DFT results

CmP5 (P21/m, monoclinic) was studied in r²SCAN, where its mean Bader basin volume (Cm) equals 20.7 Å³ and its mean Bader basin volume (P) equals 21.0 Å³.

the Lu3Si5/Ge(111) contact was studied in r²SCAN, where its interface energy equals 0.30 J/m².

K3GaSb2 (Ibam, orthorhombic) was studied in HSE06, where its theoretical least direct gap equals 1.34 eV, its theoretical band gap with spin-orbit coupling equals 1.14 eV and its theoretical least direct gap with spin-orbit coupling equals 1.20 eV.

LaNi2Au3 (Imm2, orthorhombic) was studied in r²SCAN, where its resistivity times mean free path along worst axis equals 50.8 ×10⁻¹⁶ Ω m².

LiPr4CuO8 (Cmmm, orthorhombic) was studied in r²SCAN (remark: 4f levels left out), where its energy above hull equals 0.0 meV/atom and its density equals 7.15 g/cm³.

BaDy2CuO5 (Pnma, orthorhombic) was studied in r2SCAN+U (remark: in its own antiferromagnetic order; 4f moments left out), where its net moment equals 0.0 μB/atom.

Within r²SCAN, Na3CrV3S8 (R3m, rhombohedral) is found to have a states at the Fermi level of 0.24 per eV per atom.

Cr2(PO4)(P2O7) (C2/c) (at 600 K) was studied in r2SCAN+U, where its lattice thermal conductivity equals 2.7 W/(m K), its isotopically pure lattice thermal conductivity equals 2.7 W/(m K), its lattice thermal conductivity in 100 nm grains equals 2.2 W/(m K), its lattice thermal diffusivity equals 0.90 mm²/s, its isochoric heat capacity equals 2.98 MJ/(m³ K) and its heat capacity weighted anharmonic linewidth percent of frequency equals 3.6.

Within r²SCAN, LuBiO3 (Pnma, orthorhombic) (temp. 300 K) is found to have a frequency below which heat is carried (50%) of 47 cm-1 and a frequency below which heat is carried (90%) of 145 cm-1.

Within GGA-PBEsol, HgMnTe2 (P3m1, trigonal) (remark: not the ground state) is found to have an energy of formation of 0.0 eV/atom.

Within r2SCAN+rVV10 shifted to the HSE06 gap, RbNa2LaCl6 (R3, rhombohedral) is found to have a refractive index at 589 nm (across c) of 1.63 and a refractive index at 589 nm (along c) of 1.62.

Cd4Zn3S6Se (R3m, rhombohedral) (+1% (0001) biaxial strain) was studied in Stillinger-Weber (force field), where its volume equals 23 Å³/atom.

Within r²SCAN, Sc8As3PS3 (R-3m, rhombohedral) is found to have an absorption of a small sphere in water (400 to 700 nm) of 15 μm²/μm³ and an absorption of a small sphere in water (700 to 1350 nm) of 14 μm²/μm³.

Cu2(NO3)4·5H2O (C2/c, monoclinic) was studied in r2SCAN+U+rVV10, where its energy above hull equals 0.0 meV/atom and its density equals 2.57 g/cm³. Experimentally, Cu(NO3)2(H2O)2.5 (alloy, C2/c) has a density of 2.38 g/cm³ (single crystal, X-ray density, X-ray diffraction).

Within rSCAN, CuSe (R3m) is found to have a density of states within about 0.2 eV of the Fermi level of 0.774 states/eV per atom.

Within r2SCAN+rVV10, FrCrP2S7 (C2) is found to have a hole mass (at 15° from [101]) of 3.6 m_e, a hole mass (at 2° from [10−1]) of 6.0 m_e and a hole mass (along b) of 8.3 m_e.

BaZnMnSe3 (Cmcm, orthorhombic) was studied in r2SCAN+rVV10 shifted to the HSE06 gap, where its refractive index at 589 nm (along a) equals 2.66, its refractive index at 589 nm (along b) equals 2.61 and its refractive index at 589 nm (along c) equals 2.68.

Within HSE06+D3(BJ), TaPtS2Se2 (P2/m, monoclinic) (P = 4 GPa) is found to have a density of states within about 0.2 eV of the Fermi level of 0.362 states/eV per atom.

O_i in bismuth tetratitanate (C2/c, monoclinic) (at the defect's most favorable μ limit) was studied in r2SCAN with HSE06 band edges, where its formation energy with Fermi level at valence band top (charge +4) equals -0.38 eV, its formation energy with Fermi level at valence band top (charge +3) equals -0.10 eV, its formation energy with Fermi level at valence band top (charge +1) equals 1.74 eV and its formation energy with Fermi level at valence band top (charge 0) equals 1.78 eV.

Within r²SCAN, ZnNb6Te8 (P-3, trigonal) is found to have a wavelength (dip in reflectance) of 480 nm and a reflectance (dip in reflectance) of 41 %.

titanium oxydifluoride (C2221, orthorhombic) was studied in r²SCAN, where its theoretical band gap equals 3.8 eV. Measurements on TiOF2 (cubic, Pm-3m) find a band gap of 2.97 eV (powder, UV-Vis diffuse reflectance).

Within r²SCAN, KNa11 (P6/mmm, hexagonal) is found to have a plasma frequency of 5.05 eV, a rms Fermi velocity of 9.09 ×10⁵ m/s, a resistivity times mean free path of 18.0 ×10⁻¹⁶ Ω m², a lowest plasma frequency of 4.84 eV, a highest plasma frequency of 5.43 eV and a resistivity times mean free path along best axis of 15.3 ×10⁻¹⁶ Ω m².

Within HSE06, the (V_Cd–P_Te) defect complex in zinc blende cadmium telluride (F-43m, cubic) (remark: P_Te–v_Cd(+3) can rearrange into a lower defect; P_Te–v_Cd can rearrange into a lower defect) is found to have a metastable transition level above valence band (+3/+2) of 0.53 eV and a metastable transition level below conduction band (+3/+2) of 0.98 eV.

SnSiGe2 (P3m1) (+3% uniaxial strain along [1-100]) was studied in PET-OMat-S (machine-learned potential), where its lowest optical phonon at the zone centre (negative if imaginary) equals 31.74 cm⁻¹.